monoclinic TlAu2I3 [C2/m] was studied in DFT-HSE06, where its calculated band gap equals 2.1 eV.
Within PBEsol+DMFT at 600 K, trigonal Co3O5Cl [P31m] (double counting: following, kelvin: 600) is found to have a share of the density of states projected onto magnetic ions at the poorer gap edge in dynamical mean-field theory (0 if there is no gap or a wide band sets it) of 0.0 %.
Within r²SCAN+rVV10, rhombohedral Bi3InS6 [R3m] is found to have a maximum eigenvalue of the hole effective-mass tensor of 1.05 m_e, an energy separation to the next band at the valence band maximum of 0.58 eV, a smallest vertical gap to the next band up among states near the conduction band edge of 0.19 eV, a minimum splitting between the top two valence bands near the VBM of 0.20 eV and a max(me*, mh*) over all directions of 13.23 m_e.
orthorhombic KSrPdSb [Ama2] was studied in DFT-r2SCAN, where its ΔEf equals -0.7 eV atom⁻¹.
tetragonal KCu2S2 (103) [I4/mmm] was studied in DFT-PBE, where its WF equals 4.4 eV.
tetragonal Fe2BeSi [P4/nmm] was studied in DFT-r2SCAN, where its volume per atom equals 10 Å³/atom.
In experiments on LaI (P63/mmc), the volume is 32.46 Å³/atom (diffraction). Within DFT-r2SCAN, NiAs-type lanthanum monoiodide is found to have a volume per atom of 34 Å³/atom.
rhombohedral BaZrN2 [R-3m] was studied in DFT-r2SCAN, where its volume per atom equals 16 Å³/atom.
In the lab, CdTe (F-43m) shows a thermal conductivity of 5.85 W/(m K) (sphalerite, 300 K). cadmium(II) telluride (CdTe) was studied in DFT-PBEsol (remark: doubtful), where its average κL at 300 K equals 6.092 W/(m·K) and its κl,avg (300 K, no isotope scattering) equals 6.241 W/(m·K).
cubic SrYTl2 [Fm-3m] was studied in DFT-PBEsol, where its logarithmic average phonon frequency ω_log equals 7.2 meV, its intrinsic London penetration depth equals 48 nm, its intrinsic coherence length ξ0 equals 1070 nm and its λep⟨(ħω)²⟩ equals 41 meV².
hexagonal MoSi2N4 [P-6m2] was studied in DFT-HSE06, where its calculated smallest direct gap equals 2.59 eV and its mass per unit volume equals 4.13 g cm⁻³.
In experiments on unstrained PbSe (rocksalt, Fm-3m), the smallest direct gap is 0.29 eV (300 K). rock-salt lead(II) selenide [Fm-3m] (uniaxial strain ε = -3% along [001]) was studied in GW (G₀W₀@PBE), where its calculated smallest direct gap equals 0.465 eV.
Experimentally, K (Im-3m) has a bulk modulus of 3.1 GPa (293 K). cubic potassium metal (K) [Fm-3m] was studied in DFT-PBEsol, where its incompressibility equals 4 GPa.
Within DFT-r2SCAN, tetragonal KMgBi [P4/nmm] is found to have a mass per unit volume of 4.50 g cm⁻³, a formation energy with respect to competing phases of -148 meV/atom and an E_coh per atom of 2.24 eV atom⁻¹.
Experimentally, unstrained In (I4/mmm) has a resistivity of 8.8 μΩ cm (295 K, as compiled by Gall). In [I4/mmm] (+2.4% uniaxial strain along [100]) was studied in DFT-PBEsol (remark: doubtful), where its intrinsic resistivity at 300 K equals 8 μΩ cm.
In experiments on Fe2CrAl (Fm-3m), the saturation moment per atom is 0.417 μB (L21, 4.2 K). Within DFT-r2SCAN, Fe2CrAl [Fm-3m] is found to have a magnetic moment of 0.0 μB/atom.
O3-sodium cobalt oxide [R-3m] was studied in r²SCAN+U, where its magnetic moment equals 0.0 μB/atom.
Within DFT-r2SCAN, monoclinic cadmium(II) oxalate (CdC2O4) [P21/c] is found to have a mass per unit volume of 4.03 g cm⁻³, a formation energy with respect to competing phases of 86 meV/atom and an E_coh per atom of 5.23 eV atom⁻¹.
Within DFT-r2SCAN, orthorhombic KNp2O7 [Cmcm] is found to have a maximum local magnetic moment of 0.84 μ_B and a μ0M of 0.08 T.
Experiment gives SmRh2 (Fd-3m) a saturation moment per atom of 0.11 μB (polycrystal, 2 K, vibrating sample magnetometry at 5 T). SmRh2 [Fd-3m] was studied in DFT-PBE (remark: 4f moments left out), where its magnetic moment equals 0.0 μB/atom.
Experiment gives unstrained BeTe (F-43m) a smallest direct gap of 4.1 eV (298 K). Within GW (G₀W₀@PBE), cubic beryllium telluride (BeTe) [F-43m] (uniaxial strain ε = -2% along [111]) is found to have a calculated smallest direct gap of 4.399 eV.
Within Boltzmann equation in r²SCAN, orthorhombic PtGeS [Pca21] (temperature: 300) is found to have an average lattice thermal conductivity at 300 K (r2SCAN) of 22.8 W/(m·K), a lattice thermal conductivity along the least conductive direction at 300 K (BTE, r2SCAN) of 19.07 W/(m·K), a κL anisotropy (max/min) at 300 K from the r²SCAN phonon BTE of 1.36, a mean relative phonon linewidth at 300 K (BTE, r2SCAN) of 0.3 % and an off-diagonal fraction κOD/κL at 300 K (BTE, r2SCAN) of 0.0 %.
In experiments on unstrained ZnS (sphalerite, F-43m), the band gap is 3.6 eV (at Γ). zinc-blende ZnS [F-43m] (biaxial ε∥ = +1.2%, (001) plane) was studied in DFT-PBEsol, where its calculated smallest direct gap equals 1.994 eV.
Within r²SCAN, from the optical spectrum, orthorhombic Sr4NiAu [Pmc21] is found to have a conduction-electron plasma energy of 2.57 eV.